Computed values

rhombohedral CuPt2Ge4 in R-3m was studied in r²SCAN, where its Vzz(Cu) equals -5.41 ×10²¹ V/m², its EFG asymmetry parameter η at the Cu site equals 0.00, its size of the Cu NMR quadrupolar coupling CQ equals 28.8 MHz and its highest NQR transition frequency for Cu equals 14.4 MHz. hexagonal YSF in P6_3/mmc was studied in r²SCAN, where its hydrostatic pressure coefficient of the energy gap equals -3.9 meV/GPa, its theoretical bandgap volume deformation potential αV equals 0.35 eV, its theoretical aV (lowest direct gap) equals -0.07 eV and its incompressibility K equals 89.9 GPa. tetragonal ZnCuAgSiTe4 in I-4 was studied in HSE03+SOC (remark: without LO-TO splitting), where its highest-frequency Γ mode without LO–TO splitting equals 351 cm^-1. Within HSE06+D3, C15 Pt2Gd is found to have a formation enthalpy of -1.22 eV per atom. Experiment gives it a formation enthalpy of -299.9 kJ/mol (powder, direct synthesis calorimetry). Within r²SCAN, tetragonal Zn8Y in I4/mmm is found to have an ε2^inter(3 eV) of 14 and an ε2^inter(5 eV) of 4.6. Within HSE06, monoclinic Eu2Ba3Si2N6 in C2/c is found to have a theoretical direct gap Eg^dir of 1.13 eV. Within r²SCAN, orthorhombic Co3Y2 in Cmce is found to have an orbital-resolved DOS at EF for Y 4d (eV⁻¹ per Y atom) of 0.55 and an orbital-resolved DOS at EF for Co 3d (eV⁻¹ per Co atom) of 0.59. Within r2SCAN+rVV10 with HSE06 band edges, F(S) in orthorhombic Cd4Se3S in Pmn2_1 (at the defect's most favorable μ limit) (remark: further charges may be stable) is found to have a formation energy at the VBM for charge state +1 of -0.32 eV and a formation energy at the VBM for charge state -1 of 3.01 eV. Cs2SnGe3O9 in P63/m was studied in r²SCAN, where its effective mass of conduction electrons within the a–b plane equals 0.42 mₑ and its electron effective mass along [001] equals 0.34 mₑ. orthorhombic Al2Y3Ge2 in Immm was studied in r²SCAN, where its fractional change in magnetic moment per fractional change in volume equals -3.45 and its incompressibility K equals 78.5 GPa. Ga(Mn) in cubic Co2MnGe in Fm-3m (site fraction 1/8) was studied in PBEsol+DMFT, where its maximum long-time d-shell magnetic moment in the paramagnetic phase equals 3.372 μ_B and its largest instantaneous d-electron local moment equals 3.557 μ_B. tetragonal GaPt2MgCa in I-4m2 was studied in r²SCAN, where its intensity reflection coefficient at 450 nm equals 48 %, its intensity reflection coefficient at 550 nm equals 55 %, its intensity reflection coefficient at 633 nm equals 57 % and its intensity reflection coefficient at 650 nm equals 58 %. Hf2La2O7 pyrochlore was studied in B3LYP, where its formation enthalpy equals -3.89 eV per atom. monoclinic Bi2Se3 in C2/m was studied in r2SCAN+rVV10, where its m* of holes at 15° from the normal to (001) equals 0.61 mₑ, its effective mass of holes at 15° to the a-axis equals 0.74 mₑ and its hole effective mass along the b axis equals 0.83 mₑ. Experiment gives Bi2Se3 (R-3m) a hole mass of 0.24 m_e (in the basal plane, magneto-transport). Within r²SCAN, rhombohedral Pd9Sr2Ba in R-3m is found to have an ε1 at 633 nm of 0.23 and a dielectric loss factor ε″ at 633 nm wavelength of 20. Within r2SCAN+U, orthorhombic GaMn2YSr2O7 in Ima2 is found to have a Vzz(Sr) of 5.42 ×10²¹ V/m², an EFG asymmetry parameter η at the Sr site of 0.92, a size of the Sr NMR quadrupolar coupling CQ of 40.0 MHz, a highest NQR transition frequency for Sr of 6.18 MHz, a Vzz(Y) of -7.66 ×10²¹ V/m² and an EFG asymmetry parameter η at the Y site of 0.18. Within r2SCAN+U, Y2NiPdO6 in P21/c is found to have a separation of the two highest valence bands in the VBM spin channel of 0.00 eV. hexagonal WN2 in P6_422 was studied in r²SCAN, where its powder SHG coefficient equals 0.00 pm/V and its maximum SHG coefficient d for parallel pump and harmonic polarizations equals 0.00 pm/V. Within r²SCAN, orthorhombic RuFr3H7 in Fmm2 is found to have an electron effective mass of 0.55 mₑ. Be(Al) in 2H delafossite AlAgO2 (in equilibrium with the competing phases the host would decompose into) was studied in r2SCAN with HSE06 band edges (remark: further charges may be stable), where its formation energy at the VBM for charge state 0 equals 2.84 eV and its formation energy at the VBM for charge state -1 equals 3.40 eV. rhombohedral ZnMg4Te5 in R3m was studied in vdW-DF-cx, where its theoretical direct gap Eg,dir equals 1.541 eV. Within r2SCAN+rVV10, 1L-MoSe2 in contact with Au(110) is found to have a Wad (unrelaxed) of 0.819 J/m², an interfacial spacing of 2.56 Å, a work function Φ of the contact of 5.01 eV and a shift of the vacuum level caused by the 2D overlayer of -0.636 eV. Within r²SCAN, tetragonal PtWZr6 in I4/mmm is found to have a lowest optical-branch frequency at the BZ center (negative for an imaginary mode) of 98.38 cm^-1. Within r2SCAN+rVV10, Sr19In8N7 in Fm-3m is found to have an elastic stiffness C11 of 77.6 GPa, an elastic stiffness C12 of 23.7 GPa and an elastic stiffness C44 of 26.8 GPa. hexagonal TbCsS2 in P6_3/mmc was studied in r2SCAN+rVV10 and r2SCAN, where its Fröhlich polaron constant α of conduction electrons equals 1.84, its polaron binding energy E_pol (electron) equals 63 meV and its polaron-renormalized electron effective mass equals 0.72 mₑ. Within SevenNet-l3i5 (machine-learned potential), trigonal BiHfLaO6 in P312 is found to have an elastic constant C44 of 48.40 GPa, a VRH Poisson's ratio of 0.328, a speed of sound (longitudinal, polycrystalline) of 4.853 km/s, a polycrystalline transverse sound velocity of 2.455 km/s and a θD^el of 328.7 K. Within r²SCAN, NbIr3 in P63/mmc is found to have a DOS at EF of 0.35 per eV per atom. Within r2SCAN+U, orthorhombic BiFeSe3O9 in P2_12_12_1 is found to have a shear modulus G of 23.6 GPa, an E of 60.2 GPa, a Poisson's ratio (μ) of 0.28, a D_calc of 5.02 g/cm3, an incompressibility K of 44.1 GPa and an AU of 1.4. Within r2SCAN with HSE06 band edges, N on O's site in HfZr3O8 in P1 (site 1a at 0.34 0.36 0.4, in the growth that favours it most) (remark: further charges may be stable) is found to have a formation energy at the VBM for charge state +3 of -2.73 eV, a formation energy at the VBM for charge state +2 of -1.26 eV, a formation energy at the VBM for charge state 0 of 2.05 eV and a formation energy at the VBM for charge state -1 of 4.22 eV. Within r²SCAN, orthorhombic In4Rh2Ti5 in Pbam is found to have an unscreened Drude plasma energy of 2.44 eV, a smallest principal Drude plasma energy ħω_p of 1.52 eV, a first (lowest) plasmon energy of 13.38 eV, a fraction of incident sunlight absorbed by an opaque specimen of 43 %, a visible transmittance T_vis at a film thickness of 10 nm of 23 % and a hyperbolic bandwidth of 0.00 eV. hexagonal GaAu3Sr in P6_3/mmc was studied in r²SCAN, where its shear modulus G equals 18.9 GPa, its E equals 52.4 GPa, its Poisson's ratio (μ) equals 0.39, its D_calc equals 11.3 g/cm3, its incompressibility K equals 75.3 GPa and its AU equals 0.23. A sheet of Y2GeCl2 in R-3m (2 layers) was studied in rVV10, where its cleaving energy equals 0.27 J/m².